First-principles data

r2SCAN+D4 gives smirnite (Bi₂O₂(TeO₃)) a static dielectric constant of 30.8. Experiment gives it a static permittivity of 36 (single crystal, along c, 295 K, AC dielectric measurement).

r²SCAN predicts that orthorhombic ErSc₃O₆ in No. 73 has a static dielectric constant of 15.8.

PBE predicts that wurtzite AlSb in P63mc (+4.5% shear strain between [11-20] and [0001]) (remark: doubtful) has a static dielectric constant of 13.2. When unstrained AlSb (zincblende, F-43m) is measured, the static permittivity is 11.

PBE predicts that CuAu-ordered Ga₀.₅Al₀.₅As (+1% isotropic strain within the (001) plane) (remark: doubtful) has a static dielectric constant of 14.6.

r²SCAN gives cristobalite-type BPO₄ (-0.5% axial strain in the [110] direction) a static dielectric constant of 4.8.

r2SCAN+rVV10 gives monoclinic PbC₄O₄ in No. 12 a static dielectric constant of 22.0.

PBE gives monoclinic ordered Zr₀.₅Ti₀.₅O₂ in No. 7 a static dielectric constant of 29.0. As measured, Zr0.5Ti0.5O2 (alpha-PbO2 type, Pbcn) has a static permittivity of 42.4 (ceramic, at 8.3 GHz).

PBEsol gives tetragonal ordered Sn₀.₅Si₀.₅O₂ in No. 109 a static dielectric constant of 47.0.

PBEsol predicts that phenacite-type Ge₃N₄ has a static dielectric constant of 10.2. As measured, Ge3N4 (phase not stated) has a static permittivity of 6.5 (film).

PBEsol gives cubic AlP (-2% isotropic strain within the (001) plane) a static dielectric constant of 10.4. As measured, unstrained AlP (zincblende, F-43m) has a static permittivity of 9.8 (298 K).

LDA predicts that cubic Cs₂AgYF₆ in No. 225 has a static dielectric constant of 12.3.

PBE predicts that Zn2SiGeN4 in P21 has a static dielectric constant of 10.2.